Simulation summary

PBEsol gives Ti₇Te [#225] (at p = 9 GPa) a volume of 15.7 Å³/atom.
r2SCAN gives Ta₂GaF₁₁ [#72] a volume of 16.9 Å³/atom.
r²SCAN+SOC predicts that Ag₄AuZr [#191] has a volume of 18.1 Å³/atom.
r2SCAN gives PdRb₂F₆ [#186] a volume of 16.6 Å³/atom. In experiments on PdRb2F6 (Fm-3m), the volume is 17.48 Å³/atom (diffraction).
r2SCAN gives Cu3GeCl2F6 [C2/m] a volume of 14.0 Å³/atom.
r²SCAN+rVV10 predicts that C₁₂H₂₀N₂OSi [#4] has a volume of 8.1 Å³/atom.
r2SCAN predicts that Y3AgGa3Ge2 [P-62m] has a volume of 20.4 Å³/atom.
r2SCAN predicts that Cu₅V [#65] has a volume of 12.2 Å³/atom.
r2SCAN gives ScMgNO [#123] (at p = 5 GPa) a volume of 10.3 Å³/atom.
r2SCAN predicts that IrCu₂ [#63] has a volume of 12.6 Å³/atom.
r2SCAN predicts that NiHfAs [#62] has a volume of 14.9 Å³/atom.
r²SCAN+rVV10 predicts that CsHTe [Amm2] has a volume of 34.8 Å³/atom.